Calculated properties

crystal & symmetry & theory & result & expt. \\
\hline
AgAl & P63/mmc & PBEsol & S(298.15 K) 71.26 J/(mol K) & - \\
hcp Y & - & PBEsol & lowest q = 0 optical phonon frequency ν$_{opt}$ (minus sign if imaginary) 89.50 cm⁻¹; mean linear thermal expansivity at 300 K 7.146 ppm/K; Grüneisen coefficient at a temperature of 300 K 0.665; C$_P$(T = 300 K) 25.75 J/(mol K); S(298.15 K) 44.48 J/(mol K) & linear thermal expansion coefficient = 10.6 10⁻⁶/K (polycrystal, 295 K, CRC Handbook value), Grüneisen parameter = 1, heat capacity = 26.4 J/(mol K) (hcp, 293 K), standard entropy = 10.62 cal/(mol K) (SOL-A, 298 K) \\
Ba4TeS3 & Pm-3m & PET-OMAD-S (machine-learned potential) & mean linear thermal expansivity at 300 K 15.76 ppm/K; Grüneisen coefficient at a temperature of 300 K 1.635; C$_P$(T = 300 K) 199.04 J/(mol K); S(298.15 K) 355.28 J/(mol K) & - \\
samarium niobium oxide SmNbO$_4$ & P2/c, no. 13 & r2SCAN, quasi-harmonic to first order, at constant pressure, with the electrons' part, if any & heat capacity at constant pressure at 300 K (r2SCAN) 115.8 J/(mol K) & - \\